Computed values

When YRu3Si2 (space group Imma) is calculated with r2SCAN, the energy of formation is -0.71 eV/atom. When AuZn4Ga4 (space group I4/mmm) is calculated with r2SCAN, the share of sunlight that a flat surface absorbs is 11 %, the plasmonic quality −ε1/ε2 at 633 nm is 1.89, the reflectance at 633 nm is 87 %, the transmittance of daylight through a film 10 nm thick is 12 %, the contrast of the reflectance between polarisations at 633 nm is 5 points and the mean ε2 of the transitions between bands from 800 to 2500 nm is 77.0. When AlBN2 (space group R3m) (-3% biaxial strain in the (11-20) plane, other dimensions held) is calculated with PBE0@PBE, the calculated band gap is 5.04 eV. When monoclinic KClO3 (space group P21/m) is calculated with HSE06, the calculated least direct gap is 7.36 eV, the density is 2.24 g/cm³ and the energy above competing phases is 145 meV/atom. In the lab, KClO3 (P21/m) shows a band gap of 8.0 eV (reflection and photoemission yield spectra) and a density of 2.32 g/cm³ (monoclinic). When Rb2Au3Tl (space group Pmma) is calculated with PBE, the volume is 31.2 Å³/atom. In the lab, it shows a volume of 28.76 Å³/atom (293 K, diffraction). We ran r2SCAN on Na2SiN2 (space group Ibam) (remark: without LO-TO splitting) and found that its top optical phonon is 875 cm-1. We ran PBE0 on SiSn (space group P-6m2) and found that its calculated smallest direct gap is 1.379 eV. We ran PBE on MnAlSi (space group I4mm) and found that its energy of formation is -0.39 eV/atom. When AlBPSb (space group P3m1) is calculated with PBEsol (remark: doubtful), the static permittivity is 11.7. We ran r2SCAN on V2Pt (space group I4/mmm) and found that its largest atomic moment is 0.69 μB, its magnetisation is 0.00 T, its size of the spin polarisation at Fermi level is 0.0 % and its lead of parallel spins over the best other order is -1 meV per magnetic atom. We ran r2SCAN+U on MoBAs2O9 (space group P4cc) and found that its energy of formation is -1.80 eV/atom. We ran r2SCAN on LuNi3Sn2 (space group P-62m) and found that its energy of formation is -0.39 eV/atom. When BiCdO2I (space group Cmcm) is calculated with HSE06, the calculated least direct gap is 2.77 eV. In experiments on BiCdO2I (alloy, I4/mmm), the band gap is 2.52 eV (nanostructure, optical absorption edge). When Sr2OsH6 (space group Fm-3m) is calculated with G0W0 with spin-orbit coupling, the calculated band gap is 3.97 eV. We ran PBE on neutral Vac_O (site 3 of 3) in NaLiTaNbO6 (space group C2) (supercell size: 30 atoms) and found that its calculated widest gap near the Fermi level is 2.719 eV and its calculated gap between filled and empty levels is 1.079 eV. We ran r2SCAN+rVV10 on BaAg2SiSe4 (space group I-42m) and found that its net moment is 0.00 μB/atom. When Pd3Al (space group Pm-3m) is calculated with r2SCAN, the lowest optical phonon at the zone centre (negative if imaginary) is 123.1 cm⁻¹. When ε-FeO(OH) (space group Pmn21) is calculated with r2SCAN+rVV10, the density is 4.53 g/cm³ and the energy above competing phases is 5 meV/atom. Experiment gives FeO(OH) (orthorhombic) a density of 4.26 g/cm³ (298 K). We ran PBE+D3 on a two-dimensional crystal of BiSbTe3 (space group R3m) (1 ML) and found that its cleavage energy is 0.36 J/m2. We ran strained cells' stresses (r2SCAN+rVV10) on Cs2NaBiBr6 (space group I4/m) (temperature: 300, bands: hse06, carriers: holes, doping: 19) and found that its longitudinal modulus, as AMSET was given it is 29 GPa. When La5InTe8 (space group I-4) (temperature: 300) is calculated with Boltzmann equation in PET-MAD, on a structure that the potential relaxed and DFT didn't, the share of the lattice thermal conductivity that is tunnelling between modes at 300 K by the Boltzmann equation in a learned potential is 20 %, the share of the heat-carrying phonons' scattering that is by four-phonon collisions at 300 K by the Boltzmann equation in a learned potential is 12 % and the free path beyond which half of the heat is carried at 300 K by the Boltzmann equation in a learned potential is 11.3 nm. We ran r2SCAN+rVV10 on Ta3C3SeCl (space group R-3m) and found that its density is 9.46 g/cm³, its energy above competing phases is 384 meV/atom, its cohesive energy is 6.99 eV/atom and its states at Fermi level is 0.07 per eV per atom. We ran PBEsol on Ni3SnSbS2 (space group R-3m) and found that its phonon-limited resistivity at 300 K along the best direction is 15.13 μΩ cm, its ratio of the highest to the lowest resistivity by direction is 2.16, its phonon-limited resistivity at 77 K by Ziman's formula is 3.16 μΩ cm, its rise of the phonon-limited resistivity with temperature at 300 K is 0.36 % per K, its Drude lifetime of the electrons at 300 K is 16.0 fs and its plasma energy in PBEsol is 4.07 eV. We ran PBEsol on BaHgO2 (space group R-3m) and found that its calculated smallest direct gap is 2.675 eV. When SrLaTc4Si4 (space group Cmmm) is calculated with a learned potential, quasi-harmonic to first order, on a structure that the potential relaxed and DFT didn't, the mean linear thermal expansion at 300 K by a learned potential is 7.1 10⁻⁶/K, the mean linear thermal expansion from 300 to 1000 K by a learned potential is 7.7 10⁻⁶/K, the mean Grüneisen parameter at 300 K by a learned potential is 1.26, the thermal pressure coefficient at 300 K by a learned potential is 2.58 MPa/K, the thermal expansion along a at 300 K by a learned potential is 5.3 10⁻⁶/K and the thermal expansion along b at 300 K by a learned potential is 16.3 10⁻⁶/K. We ran r2SCAN on PdAuSn8 (space group C222) (ε_biax = -3% in the (100) plane) and found that its longest distance from Pd to its first shell of neighbours is 2.806 Å and its strain normal to the (100) plane is 3.227 %. When the TiC/1.8 nm HfO2/0.4 nm SiO2 gate stack with 2 N in the O layer and 4 Hf in the contact atomic layer is calculated with PBE, the work of separation is 6.53 J/m². We ran r2SCAN on ScPt2 (space group Immm) and found that its density is 14.54 g/cm³, its cohesive energy is 6.15 eV/atom and its states at Fermi level is 0.48 per eV per atom. When Hf6Sn2B (space group P-62m) (element: Sn) is calculated with PBEsol, harmonic, the root-mean-square displacement of Sn along one axis at 298 K by PBEsol is 0.066 Å. When VBr3 (space group P-1) is calculated with HSE06, the energy of formation is -1.33 eV/atom. In the lab, VBr3 (R-3) shows a formation enthalpy of -107 kcal/mol (298 K). We ran PBEsol on TiAl (space group P4/mmm) (3 + 3 superlattice) and found that its density of states within about 0.4 eV of the Fermi level is 0.944 states/eV per atom, its Drude plasma energy (mean over directions) is 4.242 eV, its Drude plasma energy (in the basal plane) is 4.463 eV, its Drude plasma energy (along c) is 3.760 eV, its resistivity times mean free path, ρλ (mean over directions) is 10.91 10⁻¹⁶ Ω m² and its resistivity times mean free path, ρλ (in the basal plane) is 9.592 10⁻¹⁶ Ω m². When ScInGa2N4 (space group Pm) is calculated with PBEsol, the shear modulus (Hill average) is 66.92 GPa, the Young's modulus (Hill average) is 176.0 GPa and the energy of mixing from InGaN2 and ScGaN2 in the Pmn21 structure is 9.158 meV/atom.